Calculated properties

Q: What does r2SCAN+rVV10 with HSE06 band edges give for a film of Ag(110) (Fm-3m) on MnTe(0001) (P6_3/mmc) (remark: this method failed a lab check: a barrier's change between two metals on one substrate)?
A: The electron injection barrier is 0.946 eV and the hole injection barrier is 0.119 eV.

Q: What does DFT (r2SCAN) give for Rh4LuYb in No. 216?
A: The DOS at EF is 1.40 per eV per atom.

Task: estimate the r2SCAN+rVV10 result for In3PS3 in No. 31.
Answer: cell volume per atom 26.2 A^3/atom

Task: estimate the PET-MAD-S 1.6+D3(BJ) (machine-learned potential) result for AlGa3Se4 in No. 156.
Answer: VRH shear modulus G 19.37 GPa, modulus of elasticity (Hill average) 48.41 GPa, elastic stiffness coefficient c11 99.63 GPa, elastic stiffness coefficient c12 27.14 GPa, elastic stiffness coefficient c13 10.09 GPa and elastic stiffness coefficient c33 36.38 GPa

Task: estimate the DFT (r2SCAN) result for Pt3Rh3Fe2 in No. 47.
Answer: bulk modulus 249 GPa

Q: What does r2SCAN + SOC give for KSr2AcTe4 in P2/m?
A: The spin splitting of the valence band is 0.00 meV, the linear-in-k valence-band spin-splitting parameter is 0.00 eV Å, the conduction-band spin splitting is 0.00 meV and the SOC-induced spin-splitting parameter α (conduction band) is 0.00 eV Å.

Task: estimate the hybrid DFT (HSE06) result for ScAl2CON in R-3m.
Answer: computed band gap 1.09 eV

Q: What does DFT (r2SCAN) give for Ti5WRu6 in Immm?
A: The mean Ti Bader volume is 9.1 Å^3, the mean W Bader volume is 15.1 Å^3 and the mean Ru Bader volume is 18.9 Å^3.

Q: What does r2SCAN + SOC give for hole transport in Ru2CaP2 in No. 139 (remark: The undoped crystal's own electrons and holes change the coefficient by 10 μV/K or more up to 10²¹ per cm³ at 300 K, up to 10²¹ at 600 K and up to 10²¹ at 900 K, and the second set's often at heavier doping and lower temperature too. Those values, of which some even have their sign reversed, hang on the overlap, and on giving electrons and holes the same relaxation time. r2SCAN can close a real gap. HSE06 gives these bands no gap)?
A: The 600 K Seebeck coefficient when doped to 1e+18 carriers per cubic centimeter is -2 μV/K, the 600 K Seebeck coefficient when doped to 1e+19 carriers per cubic centimeter is -2 μV/K, the 600 K Seebeck coefficient when doped to 1e+20 carriers per cubic centimeter is -2 μV/K and the 600 K Seebeck coefficient when doped to 1e+21 carriers per cubic centimeter is -2 μV/K.

Task: estimate the DFT (r2SCAN) result for PdFe2Zr3 in No. 123.
Answer: antiferromagnetic transition temperature 615 K, magnetic ordering temperature in the mean-field approximation 867 K and asymptotic Curie temperature 842 K

Task: estimate the r2SCAN+rVV10 result for ZnSr2As2 in No. 72 (at a temperature of 300 K).
Answer: phonon thermal conductivity in the a direction inside one 100 nm grain 1.6 W/m·K, κL along b in a single 100 nm grain 1.4 W/m·K and κL ∥ c (within one 100 nm grain) 1.9 W/m·K

Task: estimate the DFT (r2SCAN) result for Na4CsCl5 in No. 71.
Answer: E_f -2.04 eV per atom

Task: estimate the DFT (r2SCAN) result for Al2Pd4ZrY in No. 187.
Answer: ħω_p 4.46 eV, rms band velocity at the Fermi level 4.79 ×10⁵ m/s, bulk resistivity × electron mean free path 12.6 ×10⁻¹⁶ Ω m², plasma frequency along the direction where it is lowest 3.24 eV, ωp,max 4.96 eV and ρλ product along the best axis 10.8 ×10⁻¹⁶ Ω m²

Q: What does DFT (r2SCAN) give for Y2Ni3PdSi4 in P-4m2?
A: The nearest-neighbour bond length d(Ni–Si) is 2.30 Å, the nearest-neighbour bond length d(Pd–Si) is 2.40 Å and the nearest-neighbour bond length d(Y–Si) is 3.03 Å.

Task: estimate the DFT (r2SCAN) result for Cu2ZnSiTe2S2 in Fmm2 (at 600 K).
Answer: cutoff frequency for 50% of the phonon heat transport in 100 nm grains 43 cm^-1 and cutoff frequency for 90% of the phonon heat transport in 100 nm grains 72 cm^-1

Q: What does DFT-LDA give for Sr2RuH6 in Fm-3m (+1% biaxial strain in the (001) plane)?
A: The cell volume per atom is 11.7 A^3/atom.
Measurements on unstrained Sr2RuH6 (Fm-3m) find a volume of 12.19 Å³/atom (diffraction).